{"formula": "C17H20F2N4O3S (P1, 47 atoms per cell, 293 K, diffraction)", "source": "lab-measured", "unit cell volume": "439.6 Å³, or 9.35 Å³ per atom"}
{"formula": "Cs2KTbCl6 (Fm-3m, 40 atoms per cell, powder X-ray diffraction)", "source": "lab-measured", "unit cell volume": "1379 Å³, or 34.46 Å³ per atom"}
{"formula": "Ba2ZnAs2 (Ibam, Z = 4, 200 K, diffraction)", "source": "lab-measured", "unit cell volume": "602.8 Å³, or 30.14 Å³ per atom"}
{"formula": "AlN (P63mc, Z = 2)", "source": "lab-measured", "unit cell volume": "41.74 Å³, or 10.44 Å³ per atom"}
{"formula": "Ti (hcp, P63/mmc, 2 atoms per cell, 298 K)", "source": "lab-measured", "unit cell volume": "35.27 Å³, or 17.64 Å³ per atom"}
{"formula": "KMnF3 (cubic perovskite, Pm-3m, Z = 1)", "source": "lab-measured", "unit cell volume": "73.3 Å³, or 14.66 Å³ per atom"}
{"formula": "Ga2Pu (AlB2 type, P6/mmm, 3 atoms per cell)", "source": "lab-measured", "unit cell volume": "64.18 Å³, or 21.39 Å³ per atom"}
{"formula": "Na3ReO5 (P31, Z = 3, diffraction)", "source": "lab-measured", "unit cell volume": "361.4 Å³, or 13.39 Å³ per atom"}
{"formula": "ZrS2 (CdI2 type (C6), P-3m1, 3 atoms per cell)", "source": "lab-measured", "unit cell volume": "69.1 Å³, or 23.03 Å³ per atom"}
{"formula": "H9C5NO2 (P212121, 68 atoms per cell, 293 K, diffraction)", "source": "lab-measured", "unit cell volume": "602.1 Å³, or 8.85 Å³ per atom"}
{"formula": "CaH2O2 (P-3m1, 5 atoms per cell, 83 K, diffraction)", "source": "lab-measured", "unit cell volume": "54.22 Å³, or 10.84 Å³ per atom"}
{"formula": "Pt5GaP (tetragonal, P4/mmm, 7 atoms per cell)", "source": "lab-measured", "unit cell volume": "101 Å³, or 14.43 Å³ per atom"}
{"formula": "CuAlCr4S8 (cubic breathing pyrochlore (A-site ordered spinel), F-43m, Z = 4, 25 K, powder XRD)", "source": "lab-measured", "unit cell volume": "971.1 Å³, or 17.34 Å³ per atom"}
{"formula": "Nd2CuO4 (Nd2CuO4 type, I4/mmm, 14 atoms per cell, X-ray diffraction)", "source": "lab-measured", "unit cell volume": "189.4 Å³, or 13.53 Å³ per atom"}
{"formula": "CaC2 (C11 tetragonal, I4/mmm, Z = 2)", "source": "lab-measured", "unit cell volume": "95.4 Å³, or 15.90 Å³ per atom"}
{"formula": "LaOF (tetragonal, P4/nmm, Z = 2, powder, phase in 20% SrO/LaF3 catalyst, XRD)", "source": "lab-measured", "unit cell volume": "97.69 Å³, or 16.28 Å³ per atom"}